{"compound": "monoclinic PbSc2Br4Cl4", "space_group": "C2/m, monoclinic", "method": "r²SCAN+rVV10", "remark": "without LO-TO splitting", "highest-frequency Γ mode without LO–TO splitting [cm⁻¹]": 335}
{"compound": "cubic LiGa2Sn", "space_group": "Fm-3m, cubic", "system": "lattice parameters set to LiAg2Sn values", "method": "rev-vdW-DF2", "remark": "without LO-TO splitting", "highest-frequency Γ mode without LO–TO splitting [cm⁻¹]": 244}
{"compound": "GaAl2N3", "space_group": "P3m1", "method": "PBEsol", "remark": "without LO-TO splitting", "highest-frequency Γ mode without LO–TO splitting [cm⁻¹]": 773}
{"compound": "rhombohedral AlBNAs", "space_group": "R3m, rhombohedral", "method": "PBEsol", "remark": "without LO-TO splitting", "highest-frequency Γ mode without LO–TO splitting [cm⁻¹]": 870}
{"compound": "MgSnO2", "space_group": "I4mm", "method": "PBE+D3(BJ)", "remark": "without LO-TO splitting", "highest-frequency Γ mode without LO–TO splitting [cm⁻¹]": 570}
{"compound": "tetragonal In2PAs", "space_group": "P-4m2, tetragonal", "method": "PET-OMAD-S (machine-learned potential)", "remark": "without LO-TO splitting", "highest-frequency Γ mode without LO–TO splitting [cm⁻¹]": 297}
{"compound": "zincblende aluminum arsenide", "method": "LDA", "remark": "without LO-TO splitting", "highest-frequency Γ mode without LO–TO splitting [cm⁻¹]": 362, "experiment": "highest zone-centre phonon 363 cm⁻¹ (zinc blende, Raman)"}
{"compound": "Ga3AlP4", "space_group": "P3m1", "method": "PET-OMAD-S (machine-learned potential)", "remark": "without LO-TO splitting", "highest-frequency Γ mode without LO–TO splitting [cm⁻¹]": 434}
{"compound": "NaH", "space_group": "Fm-3m", "method": "PBE", "remark": "without LO-TO splitting", "highest-frequency Γ mode without LO–TO splitting [cm⁻¹]": 495, "experiment": "highest zone-centre phonon 500.3 cm⁻¹ (powder, zone-centre TO phonon)"}
{"compound": "triclinic TaNb3O10", "space_group": "P1, triclinic", "method": "r2SCAN", "remark": "without LO-TO splitting", "highest-frequency Γ mode without LO–TO splitting [cm⁻¹]": 942}
{"compound": "Pt2NiTe3", "space_group": "C2/m", "method": "MACE-MPA-0 (machine-learned potential)", "remark": "without LO-TO splitting", "highest-frequency Γ mode without LO–TO splitting [cm⁻¹]": 210}
{"compound": "tetragonal NiAgRh2", "space_group": "I4/mmm, tetragonal", "method": "PET-OMat-S (machine-learned potential)", "remark": "without LO-TO splitting", "highest-frequency Γ mode without LO–TO splitting [cm⁻¹]": 232}
{"compound": "AlB2-type TiB2", "space_group": "P6/mmm", "method": "PBEsol", "remark": "without LO-TO splitting", "highest-frequency Γ mode without LO–TO splitting [cm⁻¹]": 901}
{"compound": "TiSi2O6", "space_group": "C222", "method": "PBE", "remark": "without LO-TO splitting", "highest-frequency Γ mode without LO–TO splitting [cm⁻¹]": 1130}
{"compound": "rhombohedral Ti3Mo3Al2", "space_group": "R32, rhombohedral", "method": "PET-OMat-S (machine-learned potential)", "remark": "without LO-TO splitting", "highest-frequency Γ mode without LO–TO splitting [cm⁻¹]": 311}
{"compound": "cubic K2UZrO6", "space_group": "Fm-3m, cubic", "method": "LDA", "remark": "without LO-TO splitting", "highest-frequency Γ mode without LO–TO splitting [cm⁻¹]": 854}
{"compound": "orthorhombic lead formate (Pb(HCO2)2)", "space_group": "P21212, orthorhombic", "method": "r2SCAN", "remark": "without LO-TO splitting", "highest-frequency Γ mode without LO–TO splitting [cm⁻¹]": 2989}
{"compound": "Cd2SeTe", "space_group": "R3m", "method": "PET-OMAD-S (machine-learned potential)", "remark": "without LO-TO splitting", "highest-frequency Γ mode without LO–TO splitting [cm⁻¹]": 173}
{"compound": "tetragonal Na2HgO2", "space_group": "I4/mmm, tetragonal", "system": "under 7.5 GPa pressure", "method": "PBEsol", "remark": "without LO-TO splitting", "highest-frequency Γ mode without LO–TO splitting [cm⁻¹]": 657}
{"compound": "tetragonal In2NP", "space_group": "P-4m2, tetragonal", "method": "PET-OMAD-S (machine-learned potential)", "remark": "without LO-TO splitting", "highest-frequency Γ mode without LO–TO splitting [cm⁻¹]": 444}
{"compound": "trigonal CdZnTe2", "space_group": "P3m1, trigonal", "method": "PET-OMAD-S (machine-learned potential)", "remark": "without LO-TO splitting", "highest-frequency Γ mode without LO–TO splitting [cm⁻¹]": 176}
{"compound": "iron pyrite (FeS2)", "method": "PBEsol", "remark": "without LO-TO splitting", "highest-frequency Γ mode without LO–TO splitting [cm⁻¹]": 441, "experiment": "highest zone-centre phonon 430 cm⁻¹ (pyrite, cubic, single crystal, 300 K, micro-Raman)"}
{"compound": "tetragonal Ga2InAs2Sb", "space_group": "I-4m2, tetragonal", "method": "PET-OMAD-S (machine-learned potential)", "remark": "without LO-TO splitting", "highest-frequency Γ mode without LO–TO splitting [cm⁻¹]": 232}
{"compound": "tetragonal TaWAl4", "space_group": "P4/mmm, tetragonal", "method": "r2SCAN", "remark": "without LO-TO splitting", "highest-frequency Γ mode without LO–TO splitting [cm⁻¹]": 357}